BeCd3S2Te2 in R3m, neutral Cd_S defect (next to 1 Be), 32-atom cell by r2SCAN meta-GGA -> calculated largest energy gap near the Fermi level 0.267 eV, calculated highest occupied to lowest unoccupied eigenvalue gap 0.037 eV
SnGe5Te6 in Pm, neutral V_Te defect (site 1 of 4), 24-atom cell by HSE06 hybrid DFT -> calculated largest energy gap near the Fermi level 0.245 eV, calculated highest occupied to lowest unoccupied eigenvalue gap 0.000 eV
Mg3ZnO4 in Cm, Au substituting for Mg (site 1 of 3), 1 in 12 by HSE06 hybrid DFT -> calculated largest energy gap near the Fermi level 1.252 eV, calculated highest occupied to lowest unoccupied eigenvalue gap 1.062 eV, total magnetization of the cell 1 Bohr magnetons, maximum spin magnetic moment on a single atom 0.423 Bohr magnetons
BaRh4SO7 in Cm, close pair by PBE0 (remark: doubtful: the moment doesn't fit the electron count, so bands are partly filled on this k-mesh) -> calculated largest energy gap near the Fermi level 0.256 eV, calculated highest occupied to lowest unoccupied eigenvalue gap 0.000 eV, total magnetization of the cell 1.5 Bohr magnetons, maximum spin magnetic moment on a single atom 0.221 Bohr magnetons
RbMgIrCl6 in P312 by HSE06 hybrid DFT -> calculated largest energy gap near the Fermi level 3.822 eV, calculated highest occupied to lowest unoccupied eigenvalue gap 3.822 eV
cubic Hf3N4, Cr_Hf defect, 1 in 12 by HSE06 hybrid DFT (remark: doubtful) -> calculated largest energy gap near the Fermi level 0.807 eV; vs experiment: undoped Hf3N4 (cubic (c-Hf3N4), I-43d): band gap 1.8 eV
Pb2CdSe2Te in Immm, neutral Te_Se defect, 30-atom cell by HSE06 hybrid DFT -> calculated largest energy gap near the Fermi level 0.203 eV, calculated highest occupied to lowest unoccupied eigenvalue gap 0.203 eV
GeCu2O4 in C2/c by HSE06 hybrid DFT -> calculated largest energy gap near the Fermi level 3.189 eV, calculated highest occupied to lowest unoccupied eigenvalue gap 3.189 eV, maximum spin magnetic moment on a single atom 0.762 Bohr magnetons; vs experiment: GeCu2O4 (I41/amd): ordered moment 0.89 μB (for Cu, 2 K, neutron powder diffraction)
La3YO6 in R-3, Ca_La defect, 1 in 12 by vdW-DF-C09 -> calculated largest energy gap near the Fermi level 3.831 eV, calculated highest occupied to lowest unoccupied eigenvalue gap 0.000 eV
Al4CN2O in I-42m, neutral V_C defect, 40-atom cell by mBEEF -> calculated largest energy gap near the Fermi level 1.886 eV, calculated highest occupied to lowest unoccupied eigenvalue gap 0.609 eV
CsHgFCl2 in P21/m, S substituting for F, 1 in 6 by DD-PBE0 -> calculated largest energy gap near the Fermi level 3.889 eV, calculated highest occupied to lowest unoccupied eigenvalue gap 3.889 eV, total magnetization of the cell 1 Bohr magnetons, maximum spin magnetic moment on a single atom 0.501 Bohr magnetons
CaIn2PbBr6 in R3, neutral V_Br defect (site 1 of 2), 30-atom cell by DFT (PBEsol) -> calculated largest energy gap near the Fermi level 1.585 eV, calculated highest occupied to lowest unoccupied eigenvalue gap 0.418 eV
Be2Zn4SeTe5 in Cm by DD-RSH-CAM -> calculated largest energy gap near the Fermi level 2.578 eV, calculated highest occupied to lowest unoccupied eigenvalue gap 2.578 eV
RbCuC2 in P42/mmc, neutral Rb_i defect, 32-atom cell by AM05 -> calculated largest energy gap near the Fermi level 1.950 eV, calculated highest occupied to lowest unoccupied eigenvalue gap 0.000 eV
Cd3Zn4O7 in Cm, Ni_Zn defect (site 4 of 4), 1 in 8 by B1WC -> calculated largest energy gap near the Fermi level 0.659 eV, calculated highest occupied to lowest unoccupied eigenvalue gap 0.659 eV, total magnetization of the cell 2.017 Bohr magnetons, maximum spin magnetic moment on a single atom 1.660 Bohr magnetons
RbMgBiCl6 in P312, neutral H_i defect, 27-atom cell by M08-SO (remark: doubtful) -> calculated largest energy gap near the Fermi level 4.116 eV